GeVSe3 (space group P-1) / r²SCAN+rVV10 / Ge–Ge nearest-neighbor distance: 2.35 Å / Ge–Se nearest-neighbor distance: 2.36 Å / V–Se nearest-neighbor distance: 2.59 Å
La1 O1 S1 (space group Cmce) / SCAN / theoretical band-gap energy: 1.83 eV [experiment: band gap = 2.56 eV (powder, diffuse reflectance)]
Y2Zn5Si (space group Cmcm), (131) surface / r2SCAN / E_surf: 1.44 J/m2
Y2PdPt4Al3 (space group P-4m2) / r2SCAN / main component Vzz of the EFG tensor at Y: 5.94 ×10²¹ V/m² / (Vxx − Vyy)/Vzz at the Y site: 0.29 / main component Vzz of the EFG tensor at Pd: -3.48 ×10²¹ V/m² / (Vxx − Vyy)/Vzz at the Pd site: 0.00 / absolute value of the nuclear quadrupole coupling constant of palladium: 55.5 MHz / highest nuclear quadrupole resonance frequency of palladium: 16.6 MHz
Cl6 Cs1 In3 K2 (space group C2/m) / r²SCAN+rVV10 / average volume of cesium atoms by Bader partitioning: 37.9 Å^3 / average volume of potassium atoms by Bader partitioning: 21.2 Å^3 / average volume of indium atoms by Bader partitioning: 32.0 Å^3 / average volume of chlorine atoms by Bader partitioning: 35.4 Å^3
Cl6 Np1 Rb1 Tl2 (space group R3) / r²SCAN+rVV10 / abs(m_spin) on Np (SOC): 3.54 Bohr magnetons / total spin magnetic moment with spin-orbit coupling: 3.88 μB per formula unit
Y2(SO4)3 (space group C2/c) / r2SCAN / elastic stiffness constant C46: -4.9 GPa
Ni1 V1 (space group Pm-3m) / PBEsol+DMFT / maximum long-time d-shell magnetic moment in the paramagnetic phase: 0.980 Bohr magnetons / highest instantaneous on-site magnetic moment of the d electrons: 2.158 Bohr magnetons / quasiparticle mass enhancement 1/Z: 1.913
Cd2MgZn3S6 (space group Pm) / PBE0-1/3 / theoretical band-gap energy: 4.07 eV
marokite-type Mn3O4 / HSE06 / theoretical direct gap Eg^dir: 2.56 eV
LaAg2SnSe4 (space group P2/m) / r²SCAN+rVV10 / ⟨ε2^inter⟩ (800–2500 nm): 4.0
Na2SnBrI3 (space group I4mm), at 1.5 GPa / HSE06 / a-axis lattice constant: 6.026 Å / c-axis length: 15.29 Å / crystallographic density Dx: 3.742 g/cm^3 / ⟨dNN⟩: 2.851 Å / smallest first-neighbour distance of tin: 2.783 Å / maximum first-shell Sn–neighbour separation r_max: 3.093 Å
Cr4 Ga1 Ni1 S8 (space group F-43m) / r2SCAN / average phonon frequency of the Ni atoms: 169 1/cm / average phonon frequency of the Ga atoms: 180 1/cm / average phonon frequency of the Cr atoms: 232 1/cm / average phonon frequency of the S atoms: 284 1/cm
Pm-3m ScPt(111) on P-3m1 CaMg2Sb2(0001) / r²SCAN+rVV10 with HSE06 band edges (remark: this method failed a lab check: a barrier's change between two metals on one substrate) / n-type Schottky barrier height: 1.14 eV / p-type Schottky barrier height: 0.04 eV
cubic ScSb (100)/orthorhombic Cu2SnTe3 (010) interface / r²SCAN+rVV10 / work of separation (WoS): 0.44 J/m2 / shortest film–substrate distance: 2.62 Å / contact potential difference Φ(ScSb) − Φ(Cu2SnTe3): -0.24 eV
K5Np3O12 (space group P-62m) / r2SCAN / E_f: -2.67 eV/atom